Ba6Te3Se2S [C2/m, No. 12] by r2SCAN+rVV10 => bulk modulus 37 GPa
Ca2MnS3 [Pnma] by r2SCAN => elastic constant (C11) 83.1 GPa, elastic constant (C12) 44.6 GPa, elastic constant (C13) 42.5 GPa, elastic constant (C22) 106 GPa, elastic constant (C23) 28.6 GPa, elastic constant (C33) 81.4 GPa
TiNbGe [P4/nmm, No. 129] by r2SCAN => resistivity times mean free path along worst axis 24.1 ×10⁻¹⁶ Ω m²
La12Fe6Sb [Im-3] by r2SCAN => mean Bader charge (La) 0.81 e, mean Bader charge (Fe) -1.25 e, mean Bader charge (Sb) -1.84 e
1L-MoTe2 contacted by Ru(0001) by r2SCAN+rVV10 => unrelaxed work of separation 1.62 J/m², spacing 2.50 Å, work function of the contact 5.19 eV, change of vacuum level on adding the sheet -0.825 eV
Ca4MgGa2 [R-3m, No. 166] by r2SCAN => bulk modulus 31 GPa
Ba(O2)Cl [P-4m2, No. 115] by r2SCAN (remark: the magnetic order is undecided) => largest atomic moment 0.32 μB, magnetisation 0.13 T, lead of parallel spins over the best other order 0.0 meV per magnetic atom
Bi2In2Se5 [P-3m1, No. 164] by HSE06 with spin–orbit coupling => undoped Seebeck coefficient with scattering by density of states (300 K) 0 μV/K, undoped Seebeck coefficient with scattering by density of states (600 K) -1 μV/K, undoped Seebeck coefficient with scattering by density of states (900 K) 1 μV/K
Y6MgSi2S14 [P3, No. 143] by r2SCAN => bulk modulus 72 GPa
Ba3O2Cl2 [C2/m, No. 12] by r2SCAN+rVV10 => electron mass (at 15° from [101]) 0.44 m_e, electron mass (along b) 0.49 m_e, electron mass (at 21° from [10−1]) 0.55 m_e
La2In2Sn [Cmcm, No. 63] by r2SCAN => plasma frequency 2.49 eV, rms Fermi velocity 3.87 ×10⁵ m/s, resistivity times mean free path 32.7 ×10⁻¹⁶ Ω m², lowest plasma frequency 1.49 eV, highest plasma frequency 3.26 eV, resistivity times mean free path along best axis 19.0 ×10⁻¹⁶ Ω m²
Ca5As5P3 [Cm, No. 8] by r2SCAN => mean electronic relative permittivity 9.117, long-wavelength refractive index (mean over directions) 3.019
La2CoPd3As4 [P-4m2, No. 115] by r2SCAN => calculated band gap 0.00 eV
CdIn15O24 [P2/c, No. 13] by r2SCAN (remark: the magnetic order is undecided) => largest atomic moment 0.22 μB, magnetisation 0.02 T, lead of parallel spins over the best other order 0.0 meV per magnetic atom
Sc2Zn [Cmcm, No. 63] by r2SCAN => resistivity times mean free path along worst axis 20.3 ×10⁻¹⁶ Ω m²
calcite-type scandium borate by first-order quasi-harmonic phonons in HSE06 (with r2SCAN's k-mesh correction) => volume at 300 K with vibrations by HSE06 10.11 Å³ per atom, share of the positive part of the expansion at 300 K that modes with a negative Grüneisen parameter cancel, by HSE06 3 % [experiment: volume 9.93 Å³/atom (diffraction)]
Mg8RhIr2 [Immm] by r2SCAN => field gradient Vzz (Rh) -1.31 ×10²¹ V/m²
Rb2ThBr4Cl2 [C2/m, No. 12] by r2SCAN+rVV10 => formation energy -2.17 eV/atom
SrFe3(PO4)3 [Imma, No. 74] by HSE06 => sizes of the largest moments within atomic spheres (Fe) 4.07 μB
Mg4Rh5Ga [P4/mmm, No. 123] by r2SCAN => elastic constant (C11) 230 GPa, elastic constant (C12) 101 GPa, elastic constant (C13) 99.5 GPa, elastic constant (C33) 211 GPa, elastic constant (C44) 84.0 GPa, elastic constant (C66) 83.6 GPa
CrP2N4 [P2/c, No. 13] by r2SCAN+rVV10 => largest atomic moment 3.09 μB, magnetisation 0.15 T, lead of parallel spins over the best other order -15.7 meV per magnetic atom
ThRhP [P63/mmc, No. 194] by r2SCAN => unscreened plasma energy of free electrons 2.58 eV, least unscreened plasma energy over polarisations 1.84 eV, lowest plasmon 15.93 eV, sunlight absorbed by an opaque piece 53 %, daylight through a 10 nm film 30 %, width of hyperbolic range 0.14 eV
BaSrZnSe3 [Pnma, No. 62] by r2SCAN+rVV10 shifted to the HSE06 gap => calculated onset above band gap 0.05 eV, onset of direct absorption at 10 per μm 3.49 eV, direct absorption at 589 nm 0.00 per μm, efficiency of an ideal solar cell 0.5 μm thick by direct absorption 7.6 %
CaBr2·6H2O [P321] by r2SCAN+rVV10 shifted to the HSE06 gap => refractive index at long wavelengths 1.61, electronic permittivity 2.60, refractive index at 589 nm 1.63, birefringence at long wavelengths 0.055, birefringence at 589 nm 0.056, Abbe number 47
GeZnSi2O6 [P3m1, No. 156] by r2SCAN => calculated band gap 0.27 eV
RbTl4F12 [Im-3m, No. 229] by r2SCAN => interband ε2 (0.5 eV) 0.00, interband ε2 (0.75 eV) 0.02, interband ε2 (1 eV) 0.07, interband ε2 (1.25 eV) 0.07, interband ε2 (1.5 eV) 0.05, interband ε2 (2 eV) 0.02
BaGa3In [I4mm, No. 107] by HSE06 => volume 24.7 Å³/atom
YHf5N6(010) slab [C2/m, No. 12], d_slab = 14.5 Å by HSEsol => calculated band gap 0.00 eV
copper(I) tetraiodomercurate(II) (Cu2HgI4) [P-42m, No. 111], gallium on the mercury site (Ga_Hg), 1/4 substitution by LDA (remark: doubtful: it includes the strain energy of another functional's geometry) => substitution energy 0.14 eV
ZrFeSn2 [Pmmn, No. 59] by r2SCAN => largest atomic moment 2.93 μB, size of the spin polarisation at Fermi level 25 %
BaGa2Ge2O8 [P21/c], at 600 K by r2SCAN => lattice thermal conductivity (a) 1.4 W/(m K), lattice thermal conductivity (b) 1.3 W/(m K), lattice thermal conductivity (c) 1.4 W/(m K)
CaFeF5 [P21/c] by r2SCAN+U => shear modulus 29 GPa, Young's modulus 74 GPa